Simulation summary

r2SCAN+rVV10 gives inverse spinel Fe2TiO4 in Imma, no. 74 a volume of 10.7 Å³ per atom. Experimentally, Fe2TiO4 (Fd-3m) has a volume of 11.14 Å³/atom (diffraction). r2SCAN+U predicts that Sr2LuUO6 in P2_1/c, no. 14 has a volume of 15.0 Å³ per atom. PBE predicts that B3N2As in I-4m2, no. 119 (+0.8% (001) biaxial strain) has a volume of 8.4 Å³ per atom. r2SCAN+rVV10 predicts that NaLiBe2F6 in C2/c has a lowest optical vibration at Γ of 96 cm⁻¹ and a highest vibration at Γ, with the longitudinal shift of 1068 cm⁻¹. HSE06+D3 predicts that BiCuS2 in P2_1/m, no. 11 has a formation energy of -0.28 eV per atom. As measured, BiCuS2 (Pnma) has a formation enthalpy of -138.2 kJ/mol (298 K, EMF). LDA gives α′-Ag3In in Pm-3m, no. 221 a computed band gap of 0.00 eV. PBE+D3(BJ) predicts that a two-dimensional (2D) nanosheet of α-GaTe (2-layer) has a cleavage energy of 0.55 J/m². an optimally tuned hybrid (PBE-based, with a spin-orbit correction) gives ZnSO4 in P-1, no. 2 a computed excess of the least direct gap over the band gap, by the optimally tuned hybrid of 0.00 eV. MACE-MPA-0 (machine-learned potential) predicts that Ba in Fm-3m has a volume of 63.3 Å³ per atom. When Ba (Im-3m) is measured, the volume is 63.44 Å³/atom (300 K, diffraction). r2SCAN gives NbMo in Pm-3m a resistivity at 300 K of 4.5 μΩ cm. HSE06@PBE gives a two-dimensional (2D) nanosheet of WS2 an ionization potential of 5.87 eV. HSE06, of the electrons alone, at long wavelengths gives CaO2 in C2/c a birefringence of 0.147 and a refractive index of 1.713. Experimentally, CaO2 (tetragonal, I4/mmm) has a refractive index of 1.895 (at 589 nm). r2SCAN gives ScS in P63/mmc a density of 3.59 g/cm³, an energy above competing phases of -52 meV/atom and a states at Fermi level of 0.39 per eV per atom. Experimentally, ScS (NaCl type, Fm-3m) has a density of 3.66 g/cm³ (298 K). PBE force theorem gives Heusler TiMnCo2 in Fm-3m, no. 225 (transition: Curie) a Curie-Weiss temperature by the force theorem of 1000 K, a magnon bandwidth by the force theorem of 708 meV and a spin-wave stiffness by the force theorem of 477 meV Å². r2SCAN gives NiCrVO5 in C2/c, no. 15 a largest atomic moment of 2.34 μB, a magnetisation of 0.00 T and a lead of parallel spins over the best other order of -33 meV per magnetic atom. r2SCAN, from the elastic constants gives MgB2C2 in Pbcn, no. 60 a longitudinal sound speed of a polycrystal of 11.29 km/s, a shear sound speed of a polycrystal of 6.73 km/s and a Debye temperature from the elastic constants of 914 K. r2SCAN+rVV10 gives Rb2SiP2 in Ibam, no. 72 a change of the mean refractive index with pressure of 15.70 10⁻³ per GPa, a largest acousto-optic figure of merit for longitudinal sound of 21.91 10⁻¹⁵ s³/kg and a largest Brillouin figure n⁷p²/ρv of 731 10⁻⁹ m² s/kg. PET-OMAD-S (machine-learned potential) predicts that pyrite FeS2 in Pa-3, no. 205 has a volume of 12.6 Å³ per atom. In the lab, it shows a volume of 13.24 Å³/atom (diffraction). PBE+D3(BJ) predicts that a two-dimensional (2D) nanosheet of ordered InSe0.5S0.5 (two monolayers stacked with a 180° twist, selenium above indium) has a binding energy of the two layers of 0.289 J/m². anisotropic Eliashberg theory in PBEsol gives Li2HgPb in P4/mmm, no. 123 a superconducting temperature by anisotropic Eliashberg theory of 1.9 K. PET-OMat-S (machine-learned potential) gives c-BAs (+2.4% (001) biaxial strain) a volume of 14.5 Å³ per atom. Experimentally, unstrained BAs (F-43m) has a volume of 13.63 Å³/atom (diffraction). MACE-MPA-0 (machine-learned potential) gives Ta3Ru2Al in P4/mmm, no. 123 an elastic constant C44 of 81.19 GPa, a Poisson's ratio (Hill average) of 0.319, a longitudinal speed of sound in a polycrystal of 4.723 km/s, a transverse speed of sound in a polycrystal of 2.434 km/s and an elastic Debye temperature of 319.4 K. LAK gives L12 TiAl3 (remark: doubtful: the cell and its end members may not have kept one structure) an energy of mixing from Al and Ti in the Fm-3m structure of -430.9 meV/atom. r2SCAN+rVV10 predicts that NH4VO3 in Pbcm, no. 57 has a density of 2.41 g/cm³, an energy above competing phases of -12 meV/atom and a cohesive energy of 4.46 eV/atom. Experimentally, it has a density of 2.326 g/cm³ (relative density (water = 1)). WC gives GaAs (under 3 GPa pressure) a volume of 22.3 Å³ per atom. Measurements on GaAs (F-43m) at ambient pressure find a volume of 22.59 Å³/atom (diffraction). PET-OMAD-S (machine-learned potential) gives SnGe4C in I-4m2, no. 119 a lowest optical phonon at the zone centre (negative if imaginary) of 54.36 cm⁻¹. PBEsol gives SrTl in Pm-3m an elastic constant C44 of 26.99 GPa, a Poisson's ratio (Hill average) of 0.255, a longitudinal speed of sound in a polycrystal of 2.690 km/s, a transverse speed of sound in a polycrystal of 1.542 km/s and an elastic Debye temperature of 160.1 K. r2SCAN predicts that SrMnSn in P4/nmm has a largest atomic moment of 4.23 μB, a magnetisation of 0.00 T and a lead of parallel spins over the best other order of -197 meV per magnetic atom. r2SCAN+rVV10 predicts that Zn4SbPI2 in R3m, no. 160 has a net magnetic moment of 0.00 μB per atom. HSE06 gives Ba3HfSb2O9 in P3m1, no. 156 a computed band gap of 2.83 eV. r2SCAN predicts that Zr2NbMoC4 in P-6m2, no. 187 has a formation energy of -0.68 eV per atom. HSE06 predicts that ZnRe2O8 in P-3m1, no. 164 has a computed band gap of 5.45 eV.